Computed values

K$_{8}$NaLi$_{3}$Sb$_{4}$ in Imm2, No. 44 was studied in TPSS, where its calculated energy band gap equals 0.66 eV.

BaCd$_{2}$C$_{3}$N$_{6}$ in C2/m, No. 12 was studied in RS-DDH, where its calculated energy band gap equals 4.35 eV.

Within r2SCAN meta-GGA, BiCo$_{2}$F$_{9}$ in P321, No. 150 is found to have a calculated energy band gap of 0.00 eV.

Within HSE06 hybrid DFT, MoVTe4 in P-6m2 (-4.5% uniaxial strain along [1-100], other dimensions held) is found to have a calculated energy band gap of 0.50 eV.

Within HSE06 hybrid DFT, LaAg$_{2}$IrO$_{6}$ in P2$_{1}$/c, No. 14 is found to have a calculated energy band gap of 0.26 eV.

the (110) Zr$_{2}$Ti$_{2}$VN$_{5}$ surface in I4mm, No. 107 (film 8.7 angstroms in thickness) was studied in HSE06 hybrid DFT, where its calculated energy band gap equals 0.00 eV.

Pb$_{2}$CSn in Ama2, No. 40 ((001) biaxial strain, ε = +1.5%) was studied in DFT (PBEsol), where its calculated energy band gap equals 0.00 eV.

Sn$_{2}$CuIn in P4/mmm, No. 123 was studied in WC, where its calculated energy band gap equals 0.00 eV.

Pt$_{2}$NiAuAl$_{6}$ in P3m1, No. 156 was studied in HSE06 hybrid DFT, where its calculated energy band gap equals 0.00 eV.

Within r2SCAN meta-GGA, V2MnCo3Ga2 in Pn-3m is found to have a calculated energy band gap of 0.00 eV.

Within HSE06 hybrid DFT, MgTiCdGa in Pmmm, No. 47 is found to have a calculated energy band gap of 0.00 eV.

CO2 in P42/mnm (started as P41212) was studied in r2SCAN meta-GGA, where its calculated energy band gap equals 7.28 eV.

Fe$_{4}$Ti$_{2}$SiGe in P4/mmm, No. 123 ((3,3) superlattice) was studied in r2SCAN meta-GGA, where its calculated energy band gap equals 0.61 eV.

elpasolite Cs$_{2}$NaYF$_{6}$ in Fm-3m, No. 225 was studied in GW (G₀W₀@r²SCAN), where its calculated energy band gap equals 10.58 eV.

Within HSE06 hybrid DFT, γ-Mo$_{4}$O$_{11}$ in Pnma, No. 62 is found to have a calculated energy band gap of 0.00 eV.

Cu$_{2}$CrS$_{4}$ in P-42m, No. 111 was studied in HSE06 hybrid DFT, where its calculated energy band gap equals 1.13 eV.

Within SCAN+rVV10, Cu$_{2}$GaFeS$_{4}$ in C2, No. 5 is found to have a calculated energy band gap of 0.00 eV.

Within HSE06 hybrid DFT, Ge$_{4}$Se$_{3}$S in P-1, No. 2 is found to have a calculated energy band gap of 1.45 eV. As measured, GeS0.25Se0.75 (alloy, Pnma) has a band gap of 1.27 eV (nanostructure, diffuse reflectance).

MgYTeSe in Cm, No. 8 was studied in HSE06 hybrid DFT, where its calculated energy band gap equals 0.00 eV.

Within DFT-LDA, a (100)-oriented film of HfTi$_{2}$Al$_{2}$ (thickness: approx. 7 Å, indexing: ordered cell) is found to have a calculated energy band gap of 0.00 eV.

Sr$_{3}$TiO$_{5}$ in P4/ncc, No. 130 was studied in r2SCAN meta-GGA, where its calculated energy band gap equals 3.86 eV.

Li$_{6}$O$_{2}$(O$_{2}$) in C2/m, No. 12 was studied in r2SCAN meta-GGA, where its calculated energy band gap equals 3.43 eV.

Within r2SCAN meta-GGA, cubic perovskite NdAlO$_{3}$ in Pm-3m, No. 221 (remark: 4f levels left out) is found to have a calculated energy band gap of 3.39 eV.

Within DFT-LDA, the (11-20) Zr$_{4}$GeC$_{2}$As surface in P-6m2, No. 187 (film 8.4 angstroms in thickness) is found to have a calculated energy band gap of 0.00 eV.

Within r2SCAN meta-GGA, BiSn$_{4}$PTe$_{4}$ in Cm, No. 8 (remark: without spin-orbit coupling) is found to have a calculated energy band gap of 0.14 eV.

Y$_{2}$MnAl$_{3}$ in R-3m, No. 166 was studied in r2SCAN meta-GGA, where its calculated energy band gap equals 0.00 eV.

NaGaAs in C2/m was studied in r2SCAN meta-GGA, where its calculated energy band gap equals 0.46 eV.

ZrSe in P6$_{3}$/mmc, No. 194 was studied in HISS+SOC, where its calculated energy band gap equals 0.00 eV.

Within HSE06 hybrid DFT, Rb$_{2}$U$_{2}$NpS$_{6}$ in C2/m, No. 12 is found to have a calculated energy band gap of 0.41 eV.

Within r²SCAN0, BeHg$_{2}$STe$_{2}$ in P3m1, No. 156 is found to have a calculated energy band gap of 1.23 eV.

KV$_{2}$O$_{4}$(IO$_{3}$)$_{3}$ in Ima2, No. 46 was studied in r2SCAN meta-GGA, where its calculated energy band gap equals 1.86 eV.

Within HSE06 hybrid DFT, a configurationally random alloy of CdMgSe (Cd content 37.1%) in F-43m, No. 216 is found to have a calculated energy band gap of 2.74 eV.